First-principles data

RPBE run on GaBAs2 (P-4m2), +2% biaxial strain in the (001) plane, other dimensions held finished: theoretical minimum direct energy gap = 0.644 eV
r²SCAN run on ScOsSi (No. 189) finished: V/N = 15.3 Å^3/atom
r²SCAN run on BaCu3AsS (No. 156) finished: crystallographic density D_x = 5.08 g cm⁻³, energy relative to competing phases = 150 meV/atom, E_coh = 3.92 eV per atom
r2SCAN+rVV10 run on Cs2Au3Zn3 (No. 156) finished: majority-minus-minority spin polarisation of the current = 0.0 %, square root of the Fermi-surface average of v_F² = 8.05 10⁵ m/s, ħω_p (minimum over directions) = 1.25 eV, resistivity–mean free path product = 25.7 10⁻¹⁶ Ω m², ρλ figure of merit along the optimum axis = 18.1 10⁻¹⁶ Ω m², resistivity times electron mean free path along the axis where the product is largest = 148.0 10⁻¹⁶ Ω m²
r²SCAN run on IrPtNiAl3 (P4mm) (remark: without LO-TO splitting) finished: maximum zone-center phonon frequency (no LO-TO splitting) = 407 cm-1
HSE run on KCuH2 (No. 122) finished: formation energy per atom = -0.13 eV per atom
r2SCAN+rVV10 run on Mg2CrPSe (No. 129) finished: magnetic moment per atom = 0.00 μB per atom
r²SCAN run on zincblende ZnSe, (110) facet finished: surface ionisation energy = 5.95 eV; vs experiment: surface ionisation energy 6.82 eV ((110) face)
r²SCAN run on Eu2Rh3Ir (P63/mmc) finished: crystallographic density D_x = 12.23 g cm⁻³, E_coh = 5.14 eV per atom, density of states at the Fermi level = 1.46 per eV per atom
PET-OMAD-S (machine-learned potential) run on InBNP (P3m1) finished: wavenumber of the lowest-lying optical phonon at the Brillouin zone centre (negative if imaginary) = 121.0 cm-1
VASP (PBEsol with hybrid band edges) run on MgTe–ZnTe alloy (50% ZnTe) doped with Li to 10^18.3 cm⁻³, grown at 1000 °C, anion share 0.75 and a hydrogen partial pressure of 10^0 bar, with a post-growth anneal at 450 °C finished: acceptor level E_A = 0.126 eV, supersaturation of the dopant = -0.584 eV
HSE run on SrCaAg2P2 (P63/mmc) finished: theoretical band gap = 0.56 eV
GGA-PBEsol run on antiperovskite La3InN finished: compression modulus = 72 GPa
r2SCAN, from the optical spectrum run on Ag3Sn2Sb (No. 194) finished: Drude plasma frequency = 6.68 eV
GGA-PBE run on zincblende SiGe, +1% biaxial strain in the (001) plane, other dimensions held finished: m_e* = 0.28 m0
VASP (PBEsol with hybrid band edges) run on GaP grown in a hydrogen ambient (10^−1 bar, 1000 °C, anion share 0.45) with Zn at a doping level of 10^18.8 cm⁻³ and given a post-growth anneal at 550 °C finished: log10 p (cm^-3) = 18.71, acceptor level E_A = 0.0451 eV, compensating charge density (log10 of the value in cm⁻³) = 16.46, supersaturation of the dopant = -0.415 eV
r²SCAN run on AlB2-type TaB2 (No. 191), at 4 GPa finished: ab-plane ρ × λ = 5.748 10⁻¹⁶ Ω m², ρλ along the c-axis = 5.457 10⁻¹⁶ Ω m²
PET-OMAD-S (machine-learned potential) run on bcc W finished: compression modulus = 295 GPa; vs experiment: bulk modulus 310 GPa (bcc, 298 K)
rSCAN run on In2AlN3 (P3m1), on the lattice of Ga2AlN3 finished: m_e* = 0.18 m0
PET-OMat-S (machine-learned potential) run on Nb2VN3 (No. 187) finished: formation energy per atom = -1.12 eV per atom
r2SCAN+rVV10 run on LaMo6Se8 (R-3) finished: magnetic moment per atom = 0.00 μB per atom
GGA-PBEsol run on Ca3Y5As4 (No. 166) finished: magnetic moment per atom = 0.00 μB per atom
r2SCAN+D4 run on Y3BiS6 (No. 11) finished: theoretical band gap = 2.28 eV
r2SCAN, of the electrons alone, at long wavelengths run on Na3AsS4 (No. 31) finished: refraction index = 1.806, Δn = 0.021
r2SCAN+rVV10 run on CoFeTe2 (No. 164), no spin finished: V/N = 17.0 Å^3/atom
GGA-PBEsol run on K4Li3Be3(BF4)F12 (P1) finished: magnetic moment per atom = 0.00 μB per atom
PBE+D3(BJ) run on α-GaGeTe, atomically thin sheet, 1 layer finished: cleaving energy = 0.33 J m-2
PBE+D3(BJ) run on Sn3ZnO4 (Pmm2), sheet, 2 layers finished: cleaving energy = 0.45 J m-2
r²SCAN run on CsPbSb (No. 44) finished: formation energy per atom = -0.45 eV per atom
LDA run on ZnGeN2 (R-3m) finished: elastic modulus C13 = 104.4 GPa, elastic modulus C33 = 448.4 GPa, elastic modulus C44 = 62.81 GPa, isotropic Poisson ratio (VRH) = 0.293, polycrystalline longitudinal sound velocity = 7.138 km s⁻¹, polycrystalline shear wave velocity = 3.863 km s⁻¹
LDA run on Ca2MgC3N6 (No. 12) finished: reciprocal of the direction-averaged inverse hole effective mass = 0.926 m0, mixing enthalpy with respect to R-3m CaCN2 and R-3m MgCN2 = 10.96 meV/atom
HSE run on 3R-CuGaO2 finished: theoretical band gap = 2.45 eV; vs experiment: band gap 2.55 eV (powder, optical absorption)